Crystal & Space group & Case & experiment & Method & Remark & Result \\
\hline
BaAgAu$_{3}$ intermetallic & #63 & - & - & DFT (r2SCAN) & - & energy above hull (E$_{hull}$) 49 meV/atom; atomization energy per atom 3.51 eV/atom; Fermi-level density of states 0.16 per eV per atom; bare Sommerfeld coefficient 1.85 mJ/(mol K²); mass per unit volume 11.34 g cm⁻³; DFT+SOC formation energy -0.462 eV/atom \\
Pt$_{7}$Ni$_{2}$ intermetallic & #162 & +1.6% equibiaxial strain in (11$\bar{2}$0) & - & PBEsol+DMFT & - & Sommerfeld coefficient γ 62.019 mJ/(mol K²) \\
Y$_{3}$IrAg intermetallic & #69 & - & - & DFT (r2SCAN) & - & energy above hull (E$_{hull}$) 59 meV/atom; atomization energy per atom 5.00 eV/atom; Fermi-level density of states 0.65 per eV per atom; bare Sommerfeld coefficient 7.70 mJ/(mol K²); mass per unit volume 7.69 g cm⁻³; DFT+SOC formation energy -0.525 eV/atom \\
Sc2Pd6Ga & R-3m & - & - & DFT (r2SCAN) & - & energy above hull (E$_{hull}$) 134 meV/atom; atomization energy per atom 4.67 eV/atom; Fermi-level density of states 0.31 per eV per atom; bare Sommerfeld coefficient 6.66 mJ/(mol K²); mass per unit volume 8.76 g cm⁻³ \\
calcium aluminum nitride Ca$_{4}$AlN & #63 & - & - & r2SCAN+rVV10 & - & energy above hull (E$_{hull}$) 19 meV/atom; atomization energy per atom 3.46 eV/atom; Fermi-level density of states 0.36 per eV per atom; bare Sommerfeld coefficient 5.16 mJ/(mol K²); mass per unit volume 2.15 g cm⁻³ \\
strontium aluminum silicide Sr$_{2}$Al$_{2}$Si & #12 & - & - & DFT (r2SCAN) & - & energy above hull (E$_{hull}$) 69 meV/atom; atomization energy per atom 3.45 eV/atom; Fermi-level density of states 0.27 per eV per atom; bare Sommerfeld coefficient 3.15 mJ/(mol K²); mass per unit volume 3.06 g cm⁻³ \\
vanadium telluride VTe$_{2}$ & #187 & in the MoTe$_{2}$ lattice & - & PBEsol+DMFT & - & Sommerfeld coefficient γ 21.210 mJ/(mol K²) \\
Pd$_{4}$Co$_{5}$Ni intermetallic & #187 & - & - & PBEsol+DMFT & - & Sommerfeld coefficient γ 296.1 mJ/(mol K²) \\
Sr$_{2}$RuIrIn$_{4}$ intermetallic & #38 & - & - & DFT (r2SCAN) & - & energy above hull (E$_{hull}$) 105 meV/atom; atomization energy per atom 3.72 eV/atom; Fermi-level density of states 0.56 per eV per atom; bare Sommerfeld coefficient 10.48 mJ/(mol K²); mass per unit volume 7.92 g cm⁻³; DFT+SOC formation energy -0.388 eV/atom \\
LuOF & #62 & - & - & PET-OMAD-S (machine-learned potential) & doubtful: it relaxed to a cell whose proportions differ from the given one's by over 8% & minimum optical phonon frequency ω$_{min}$ at the Γ point (imaginary modes negative) 68.31 cm⁻¹; average linear CTE at 300 K 18.97 10⁻⁶/K; mean Gruneisen parameter ⟨γ⟩ (300 K) 2.508; Cp (300 K) 66.60 J/(mol K); S_298.15 70.17 J/(mol K) \\
Y3PdGe3 & C2/m & - & - & DFT (r2SCAN) & - & energy above hull (E$_{hull}$) 2 meV/atom; atomization energy per atom 5.02 eV/atom; Fermi-level density of states 0.42 per eV per atom; bare Sommerfeld coefficient 6.93 mJ/(mol K²); mass per unit volume 6.55 g cm⁻³ \\
lanthanum yttrium scandium sulfide LaY$_{2}$ScS$_{4}$ & #10 & - & - & DFT (r2SCAN) & - & energy above hull (E$_{hull}$) 61 meV/atom; atomization energy per atom 5.72 eV/atom; Fermi-level density of states 0.52 per eV per atom; bare Sommerfeld coefficient 9.84 mJ/(mol K²); mass per unit volume 4.74 g cm⁻³ \\
D019 WCo$_{3}$ & #194 & -1.2% equibiaxial strain in (0001) & - & PBEsol+DMFT & - & Sommerfeld coefficient γ 16.516 mJ/(mol K²) \\
AgSc(SO$_{4}$)$_{2}$ & #12 & - & - & DFT (r2SCAN) & - & constant-volume heat capacity at 50 K 53 J/(mol K); constant-volume heat capacity at 100 K 100 J/(mol K); constant-volume heat capacity at 200 K 160 J/(mol K); constant-volume heat capacity at 298 K 198 J/(mol K); constant-volume heat capacity at 600 K 258 J/(mol K); constant-volume heat capacity at 1000 K 282 J/(mol K) \\
BaCo4Sb2O12 & I4/m & - & - & r2SCAN+U & - & constant-volume heat capacity at 50 K 36 J/(mol K); constant-volume heat capacity at 100 K 106 J/(mol K); constant-volume heat capacity at 200 K 241 J/(mol K); constant-volume heat capacity at 298 K 331 J/(mol K); constant-volume heat capacity at 600 K 428 J/(mol K); constant-volume heat capacity at 1000 K 456 J/(mol K) \\
PdBi$_{2}$ intermetallic & #140 & spin-orbit: if heavy & PdBi2 (I4/mmm): Sommerfeld coefficient = 7.38 mJ/(mol K²) (at a low temperature, by relaxation calorimetry, on a single crystal); PdBi2 (alpha, monoclinic centrosymmetric, C2/m): electron–phonon coupling constant = 0.54 (single crystal, by McMillan's formula, heat capacity with McMillan analysis) & Eliashberg theory (on r2SCAN's linear response, with PBEsol's spin-orbit correction) & - & isotropic Eliashberg T$_{c}$ (r2SCAN, SOC-corrected where applicable) 4.6 K; T$_{c}$ (anisotropic Eliashberg, r2SCAN, any SOC correction included) 4.7 K; electron-phonon coupling constant 1.03; logarithmic average phonon frequency ω$_{log}$ 6.3 meV; r2SCAN electronic specific heat coefficient γ, including any spin-orbit correction 6.80 mJ/(mol K²); clean-limit λ$_{L}$ (r2SCAN, SOC-corrected where applicable) 70 nm \\